DFT results

r2SCAN+U predicts that FeVO₃ in No. 2 has a magnetic moment per atom of 0.00 Bohr magnetons per atom. In the lab, FeVO3 (phase not stated) shows a saturation moment per atom of 0.03 μB (4.2 K, at 11 kG, weak net moment, vibrating coil magnetometer).
r2SCAN+rVV10 gives SnTe in No. 63 an elastic shear modulus of 19 GPa and a Young's modulus E of 47 GPa. In the lab, SnTe (Fm-3m) shows a shear modulus of 20.8 GPa (isotropic average of measured elastic constants) and a Young's modulus of 51.2 GPa (ultrasonic pulse echo).
DFT (PBEsol) gives Ba₄Se₃ in No. 166 an elastic stiffness coefficient c33 of 43.83 GPa, an elastic stiffness coefficient c44 of 7.36 GPa, a Poisson's ratio ν_H in the Hill approximation of 0.326, a polycrystalline longitudinal sound velocity of 2.952 km/s, a transverse sound velocity v_t of the polycrystalline aggregate of 1.500 km/s and a Debye characteristic temperature from elastic data of 146.4 K.
DFT (r2SCAN) gives Ba₄IrO₆ in No. 167 a dω/dP of the highest-frequency phonon of 5.0 cm-1/GPa, a Grüneisen constant of the highest-frequency vibration of 0.82, a minimum mode Grüneisen parameter for frequencies at or above 50 cm-1 of 0.47 and a bulk modulus of elasticity of 87 GPa.